First-principles data

r2SCAN with spin–orbit coupling run on CsNa2SbBr6 (R3) finished: r²SCAN bandgap including SOC = 3.12 eV
RPBE run on Ni2Cu2Zn3Sn (R-3m), (01-18) surface finished: adsorption energy of atomic hydrogen at the GGA-RPBE level = -0.17 eV
r2SCAN+rVV10 run on GeS (I4/m) finished: elastic constant C16 = -4.2 GPa
r2SCAN+rVV10 run on K₂TcI₄Cl₂ (C2/m) finished: absolute value of the nuclear quadrupole coupling constant of technetium = 16.7 MHz, Tc NQR frequency ν_NQR (highest line) = 2.78 MHz, EFG V_zz (I) = 46.9 ×10²¹ V/m², η_Q(I) = 0.15, absolute value of the nuclear quadrupole coupling constant of iodine = 780 MHz, I NQR frequency ν_NQR (highest line) = 233 MHz
r2SCAN+rVV10 run on Sb(0001) (R3̄m)/BP(111)B (F4̄3m) stack (remark: this method failed a lab check: work of separation) finished: work of separation per unit area = 0.733 J/m^2
r2SCAN run on Np-In compound NpIn₇ (Fm3̄m) finished: electronic density of states N(E_F) with SO coupling = 0.54 per eV per atom
PET-OMAD-S (machine-learned potential) run on In₅As₄Sb (R3m), pressure: 1 GPa (remark: without LO-TO splitting) finished: highest Γ-point phonon frequency = 222 cm^-1
r2SCAN, from the optical spectrum run on Cu-Be compound Cu₃Be (P4/mmm) finished: plasma frequency of the conduction electrons = 8.47 eV
r2SCAN run on thallium lead bromide TlPbBr₃ (Pnma) (remark: doubtful: the result may have an error that comes from the set-up or the analysis) finished: average Tl-site bond length (9 nearest neighbors) = 3.563 Å
r2SCAN run on CaNi2Pt3 (P6/mmm) (remark: The state that began with all its spins parallel has lost its moments, and lies 13 meV per spin above this order in r2SCAN, which is far less than parallel spins do in the model. So its spins don't follow the model, and none of these values can be relied on) finished: AFM–PM transition temperature T_N = 88 K, spin-wave bandwidth = 130 meV
r2SCAN run on Sr-Cu-Ag compound SrCu₂Ag₃ (P6/mmm) finished: reflectivity at 450 nm = 57 %, reflectivity at 550 nm = 73 %, reflectivity at 633 nm = 81 %, reflectivity at 650 nm = 82 %
r2SCAN+rVV10 run on Co(0001) on HfO2(−111) (baddeleyite structure) (remark: this method failed a lab check: a work of adhesion's change between two substrates) finished: interface separation energy = 1.41 J/m^2, work of adhesion (limited to the metal's work of cohesion) = 1.41 J/m^2, contact angle (CA) = 117 deg
r2SCAN run on Ba-Mg-Al compound BaMg₄Al (Pmma) finished: unscreened Drude plasma energy = 2.94 eV, minimum unscreened plasma energy over polarizations = 2.21 eV, lowest plasmon energy ħω_pl = 10.00 eV, quasi-static Q_LSPR (−ε_1/ε_2) at 633 nm = 0.41, solar absorptance at zero transmittance = 33 %, luminous transmittance T_lum for a 10 nm thin film = 17 %
r2SCAN run on Y-Ru-Ga compound Y₃RuGa (Fmmm) finished: DOS at the Fermi level = 0.49 per eV per atom
r2SCAN+U run on Ba2MnB6O12 (R-3), (01-15) surface, ending in O over O, O and B finished: vertical relaxation of surface oxygen (negative towards the centre of the slab) = -0.31 Å
r2SCAN run on Ni3As2 (Ibam) finished: net magnetic moment μ = 0.00 Bohr magnetons per atom
r2SCAN with HSE06 band edges run on Bi4V2O11 (P-1), Ni on V's site finished: number of unpaired electrons in the +2 charge state = 1, number of unpaired electrons in the 0 charge state = 1, number of unpaired electrons in the -2 charge state = 3, number of unpaired electrons in the -3 charge state = 2
r2SCAN run on SrSbF₇ (P1̄) finished: EFG V_zz (Sr) = 6.46 ×10²¹ V/m², η_Q(Sr) = 0.25, absolute value of the nuclear quadrupole coupling constant of strontium = 47.6 MHz, Sr NQR frequency ν_NQR (highest line) = 7.89 MHz, EFG V_zz (Sb) = -5.76 ×10²¹ V/m², η_Q(Sb) = 0.16
HSE06+D3 run on C₃H₃BrO₂ (Cmc2₁), pressure: 1 GPa finished: V/N = 11.4 Å³/atom; vs measured: C3H3BrO2 (Cmc21) at ambient pressure: volume 12.01 Å³/atom (100 K, diffraction)
r2SCAN+D3(BJ) run on GeSiN₂O (Pc), Cl_{O} defect (next to 1 Ge and 1 Si), substituted fraction x = 1/8 (remark: doubtful: it includes the strain energy of another functional's geometry) finished: energy of substitution = 4.89 eV
r2SCAN run on rhodium gold germanide Rh₂AuGe₄ (R3̄m) finished: ε_1 at 633 nm = -2.8, imaginary permittivity ε″ at 633 nm = 15
PBEsol run on barium gold gallium germanide BaAu₂GaGe (I4̄m2) finished: V/N = 22.4 Å³/atom
r2SCAN+rVV10 run on PdS(110) (P4₂/m)/RuSi(110) (P2₁3) stack finished: work of separation per unit area = 2.12 J/m^2, minimum atom–atom distance between film and substrate = 2.19 Å, interface dipole (ID) = 0.52 eV
PBE run on gallium tin sulfide Ga₂Sn₂S₅ (Pna2₁) finished: E_f = -0.60 eV per atom
r2SCAN run on tantalum gallium carbide Ta₅Ga₂C₃ (R3̄m), (011̄5) facet finished: surface formation energy = 2.32 J/m^2
r2SCAN run on Pb4Cu(SO4)2(OH)6 (P-1) finished: dE_g/dP = 12.8 meV/GPa, calculated derivative of the band gap with respect to ln V = -0.56 eV, calculated derivative of the smallest direct gap with respect to ln V = 0.39 eV, K = 43.4 GPa
r2SCAN+rVV10 run on a-In₀.₅₅Si₀.₂₅Al₀.₁₃Zn₀.₀₇O₁.₅₉ (remark: a learned potential made the glass) finished: harmonic specific heat at 100 K = 0.190 J g⁻¹ K⁻¹, harmonic specific heat at 150 K = 0.279 J g⁻¹ K⁻¹, harmonic specific heat at 200 K = 0.349 J g⁻¹ K⁻¹, harmonic specific heat at 250 K = 0.404 J g⁻¹ K⁻¹, harmonic specific heat at 300 K = 0.446 J g⁻¹ K⁻¹, harmonic specific heat at 400 K = 0.504 J g⁻¹ K⁻¹
r2SCAN+rVV10 run on Cs3Sc2CrTe6 (C2/m) finished: V/N = 34.4 Å³/atom
PBEsol run on Ag2GeSSe2 (Imm2) finished: lowest zone-center optical phonon frequency (negative if imaginary) = 22.48 cm^-1
r2SCAN run on KHC₄O₄Cl₂ (P1) (remark: signs depend on the cell's orientation) finished: second-order non-linear optical coefficient d13 = 0.29 pm/V, second-order non-linear optical coefficient d31 = -0.22 pm/V, second-order non-linear optical coefficient d11 = 0.22 pm/V, second-order non-linear optical coefficient d22 = 0.21 pm/V, second-order non-linear optical coefficient d32 = -0.15 pm/V, second-order non-linear optical coefficient d33 = 0.11 pm/V
r2SCAN run on Mn₂Si₃O₈ (P4̄) finished: bulk modulus = 54 GPa
r2SCAN+rVV10 run on LaRh(010) (Cmcm)/Ca₃SnO(110) (Pm3̄m) stack (remark: this method failed a lab check: work of separation) finished: work of separation per unit area = 0.97 J/m^2